First-principles data

With r2SCAN meta-GGA, we obtain for Ca4Al2Si2O11 in C2 a density of 3.62 g/cm3, a formation energy with respect to competing phases of 34 meV per atom and a cohesive energy of the solid of 6.24 eV atom⁻¹.
With HSE06 hybrid DFT, we obtain for Sb on Mo's site in alpha-MoO3 in Pnma a trap level Et − Ev (3+/2+) of 0.59 eV and a trap depth Ec − Et (3+/2+) of 2.96 eV.
With HSE06 hybrid DFT, we obtain for interstitial Au diffusion in HfSiO₄ (zircon-type, 1+ charge state) (remark: this method missed its lab check) a [0 0 1] migration barrier of 0.15 eV.
Calculations on holes in BaMg2Sn2 in P4/nmm with HSE06+SOC yield a thermoelectric power at 600 K and a carrier density of 1e+20 cm⁻³ of 2 μV/K and a thermoelectric power at 600 K and a carrier density of 1e+21 cm⁻³ of -27 μV/K.
Calculations on trigonal RuCoAg₂Al₆ in P3m1 (-2.4% isotropic strain within the (10-10) plane) with SevenNet-l3i5 (machine-learned potential) yield a mean atomic volume of 15.7 Å3/atom.
With r2SCAN meta-GGA, we obtain for orthorhombic Y₇Ga₂Te₂ in Imm2 an electronic density of states at the Fermi level N(EF) of 0.47 per eV per atom.
Calculations on p-type conduction in orthorhombic Sr₂InAlS₅ in Cmc2₁ with r2SCAN+SOC yield a thermoelectric power at 600 K and a carrier density of 1e+18 cm⁻³ of 748 μV/K, a thermoelectric power at 600 K and a carrier density of 1e+19 cm⁻³ of 550 μV/K, a thermoelectric power at 600 K and a carrier density of 1e+20 cm⁻³ of 355 μV/K and a thermoelectric power at 600 K and a carrier density of 1e+21 cm⁻³ of 178 μV/K.
With r2SCAN meta-GGA, we obtain for monoclinic ZnB₂O₄ in C2/c (300 K) a median mean free path of heat carriers of 8.7 nm, a median phonon group velocity (heat-carrying modes) of 3.9 km/s and a median heat-carrier lifetime of 2.8 ps.
With HSE06 hybrid DFT, we obtain for tetragonal B₂PAs in I-42d (-0.8% isotropic strain within the (100) plane) a theoretical band gap of 1.77 eV.
As measured, BaV2(P2O7)2 (C2/c) has a volume of 12.52 Å³/atom (diffraction). With r2SCAN+U, we obtain for triclinic BaV₂(P₂O₇)₂ in P-1 a mean atomic volume of 13.6 Å3/atom.
With HSE06 hybrid DFT, we obtain for Sn on Ca's site in CaSnO3 in R-3 (remark: further charges may be stable) a trap level Et − Ev (2+/0) of 3.36 eV and a trap depth Ec − Et (2+/0) of 1.43 eV.
With r2SCAN meta-GGA, we obtain for orthorhombic Cu₅As in Cmme a per-atom electron population of the occupied Cu(3d) states of 9.8, a centre of gravity of the occupied Cu 3d states with respect to the Fermi energy of -3.28 eV, a per-atom electron population of the occupied As(4s) states of 1.8, a centre of gravity of the occupied As 4s states with respect to the Fermi energy of -11.65 eV, a per-atom electron population of the occupied As(4p) states of 4.1 and a centre of gravity of the occupied As 4p states with respect to the Fermi energy of -4.88 eV.